Calculated properties

- NaCaP [F-43m]: hybrid DFT (HSE06) calculated smallest direct gap 2.784 eV, median energy of the optical transitions 5.127 eV
- Ba2Cu2HfS5 [C2/m]: hybrid DFT (HSE06) calculated smallest direct gap 1.429 eV
- CaSn2S3 [P-3m1]: HISS calculated smallest direct gap 1.058 eV, hole mass (harmonic mean over directions) 0.217 m_e, shear modulus (Hill average) 35.80 GPa, Young's modulus (Hill average) 90.03 GPa, elastic constant C11 105.1 GPa, elastic constant C12 33.78 GPa
- SnS2 [P21/c], -3% biaxial strain in the (100) plane: HSE06+D3 calculated smallest direct gap 3.061 eV, energy relative to the unstrained cell 6.315 meV/atom, mean in-plane stress, positive in tension -1.139 GPa; vs lab value: unstrained SnS2 (P-3m1): smallest direct gap 2.88 eV (optical measurement)
- Cs2SiGeH6 [Pm], on the lattice of Rb2SiGeH6: PBEsol+D3 calculated smallest direct gap 1.825 eV
- ScZn3AlO6 [R3m], pressurized to 4.5 GPa: GW (G0W0 from r²SCAN) calculated smallest direct gap 4.259 eV
- ZrSSe [P2/m], sheet, 2 layers: HISS calculated smallest direct gap 1.709 eV, hole mass (harmonic mean over directions) 0.226 m_e
- LuP2O4Cl [P4/mmm]: hybrid DFT (HSE06) calculated smallest direct gap 1.701 eV
- PbHg3TeSe3 [Cm], on the lattice of CdHg3TeSe3: hybrid DFT (HSE06) calculated smallest direct gap 1.515 eV
- CaInAlSe4 [I-4], biaxially strained by +2% in the (100) plane: DFT (LDA) calculated smallest direct gap 2.241 eV
- HgZnTe2 [Pm]: TPSSh calculated smallest direct gap 0.802 eV
- TiZrSnS6 [Cm], biaxially strained by -1.6% in the (001) plane: DD-RSH-CAM calculated smallest direct gap 1.653 eV
- CBr4 [I-42m], pressurized to 1 GPa: HSE06+D3 calculated smallest direct gap 4.095 eV, hole mass (harmonic mean over directions) 1.407 m_e
- HfSn2Se6 [C2/m]: HSE06+D3(BJ) calculated smallest direct gap 1.134 eV
- BiSbSeTe2 [C2/m]: HSE12s calculated smallest direct gap 0.497 eV
- fergusonite LaNbO4 [C2/c]: hybrid DFT (HSE06) calculated smallest direct gap 5.363 eV; vs lab value: band gap 4.35 eV (monoclinic fergusonite, powder, UV-vis diffuse reflectance)